When β-brass (CuZn) (biaxially strained by +1.5% in the (111) plane) is calculated with DFT (PBEsol), the volume is 12.6 Å³/atom. Experiment gives unstrained CuZn (Pm-3m) a volume of 12.77 Å³/atom (diffraction).
When Ti₆TaSiC₄ [P6̄m2, no. 187] is calculated with DFT (PBEsol), the volume is 12.2 Å³/atom.
When RbAgNpS3 [Cmcm] is calculated with r2SCAN+rVV10, the volume is 25.5 Å³/atom.
When ZnB₆N₆ [Cm, no. 8] is calculated with DFT (r2SCAN), the volume is 15.1 Å³/atom.